When Ti₃Fe₂Be [P4/mmm] is calculated with r²SCAN, the absorption cross section per unit volume of a small sphere in water from 400 to 700 nm is 7.7 μm²/μm³ and the absorption cross section per unit volume of a small sphere in water from 700 to 1350 nm is 2.7 μm²/μm³.

When a Ge-on-P substitution in NaP [P2₁2₁2₁] (site 4a at 0.15 0.18 0.12) is calculated with DD-RSH-CAM, the trap level E_t − E_v (+1/0) is 0.34 eV, the trap depth E_c − E_t (+1/0) is 1.46 eV, the trap level E_t − E_v (0/-1) is 0.77 eV and the trap depth E_c − E_t (0/-1) is 1.02 eV.

We ran r²SCAN on O vacancy hopping in rocksalt MgO (+2 charge state) (remark: not checked against measurements) and found that its E_m (shortest jump, 2.97 Å) is 2.22 eV.

When åkermanite (Ca₂MgSi₂O₇) is calculated with BEEF-vdW, the volume is 13.2 Å^3/atom. As measured, Ca2MgSi2O7 (P-421m) has a volume of 12.82 Å³/atom (348 K, diffraction).

We ran MS1 on Sn₂HgS₃ [I4/mmm] and found that its near-Fermi-level density of states (DOS, window half-width ≈ 0.4 eV) is 0.277 states/eV per atom.

We ran r²SCAN with HSE06 band edges on a Pb vacancy defect in PbB₄O₇ [Pmn2₁] (in the growth that favours it most) and found that its energy of defect formation with the Fermi level at the gap centre is -0.54 eV.

We ran r²SCAN on MgTa₃₆Si₁₇C₁₈ [P6̄m2] and found that its K_0 is 231 GPa.

When Li on Ca's site in CaGeO3 perovskite [Pnma] (in the growth that favours it most) is calculated with r²SCAN with HSE06 band edges, the energy of defect formation with the Fermi level at the gap centre is 1.17 eV.

When La₆AsO₁₂ [R3̄] is calculated with r²SCAN, the elastic modulus c11 is 182 GPa, the elastic modulus c12 is 103 GPa, the elastic modulus c13 is 81.3 GPa, the elastic modulus c33 is 206 GPa, the elastic modulus c44 is 46.5 GPa and the elastic modulus c14 is 5.2 GPa.

When gasparite-(La) (LaAsO₄) (at 600 K) is calculated with r²SCAN, the lattice contribution to the thermal conductivity parallel to a is 1.8 W/m-K, the lattice contribution to the b-axis thermal conductivity is 1.5 W/m-K and the c-axis lattice thermal conductivity is 1.7 W/m-K.

When TaVW2 [P2/m] is calculated with GGA-PBEsol, the formation energy per atom is -0.05 eV/atom.

When Ti₂O(PO₄)₂ [C2/m] (at 300 K) is calculated with r²SCAN, the median heat-carrier speed in the most thermally conductive direction is 3.1 km/s and the median heat-carrier lifetime in the most thermally conductive direction is 2.8 ps.

When the TiO₂(112) [I4₁/amd]/monoclinic AlGa₃N₄(010) [wurtzite (11-20)] heterointerface is calculated with r²SCAN+rVV10 with HSE06 band edges, the band offset VBM(TiO₂) − VBM(AlGa₃N₄) is -1.03 eV and the band offset CBM(TiO₂) − CBM(AlGa₃N₄) is -1.17 eV.

When SiH on WSi2N4 is calculated with r²SCAN+rVV10 with HSE06 band edges (remark: this method failed a lab check: barrier for holes), the band offset VBM(WSi₂N₄) − VBM(SiH) is -0.099 eV.

When interstitial Y in Y₃BiO₃ [C2/m] is calculated with r²SCAN with HSE06 band edges, the trap level E_t − E_v (0/-1) is 0.10 eV, the trap depth E_c − E_t (0/-1) is 0.61 eV, the trap level E_t − E_v (-1/-2) is 0.14 eV and the trap depth E_c − E_t (-1/-2) is 0.58 eV.

When ZnSnSbP [I2₁2₁2₁] (at 300 K) is calculated with r²SCAN+rVV10, the frequency at 50% cumulative lattice thermal conductivity for 100 nm grains is 53 cm-1 and the frequency at 90% cumulative lattice thermal conductivity for 100 nm grains is 108 cm-1.

We ran r²SCAN on the CuV₂Te₄(103) surface [C2/m] and found that its E_vac − E_F is 5.10 eV.

We ran HSE on double perovskite Sr₂YTaO₆ and found that its calculated band gap is 5.50 eV. In the lab, Sr2YTaO6 (P21/c) shows an optical gap of 4.7 eV (at room temperature, from the onset of optical absorption).

When Hf₃CBi [Cmcm] is calculated with r²SCAN+rVV10, with independent particles, the imaginary refractive index k of the film at 193 nm is 2.17 and the film n at 193 nm is 1.98.

We ran HSE06+SOC on hole transport in La₃Zn₂Sb₃O₁₄ [R3̄m] and found that its thermopower S with 1e+18 carriers/cm³ at 600 K is 708 μV/K, its thermopower S with 1e+19 carriers/cm³ at 600 K is 510 μV/K, its thermopower S with 1e+20 carriers/cm³ at 600 K is 314 μV/K and its thermopower S with 1e+21 carriers/cm³ at 600 K is 132 μV/K.

We ran HSE on AgCuZnSiSe4 [I-4] (-1% biaxial strain in the (100) plane) and found that its lowest q = 0 optical phonon frequency ν_opt (minus sign if imaginary) is 50.38 cm-1.

We ran HSE on Ti₂GeC [R3̄m] and found that its calculated band gap is 0.00 eV. In experiments on Ti2GeC (P63/mmc), the band gap is 0 eV (a metal, no gap).

When half-Heusler ScPtSb [F4̄3m] (at 300 K) is calculated with r²SCAN, the median heat-carrier MFP is 83 nm, the median group velocity v_g of the heat carriers is 2.2 km/s and the median lifetime of heat-carrying phonons is 37 ps.

We ran SOGGA on C3I3As3 [R-3c] (at 3 GPa) and found that its reciprocal of the direction-averaged inverse hole effective mass is 1.044 m₀.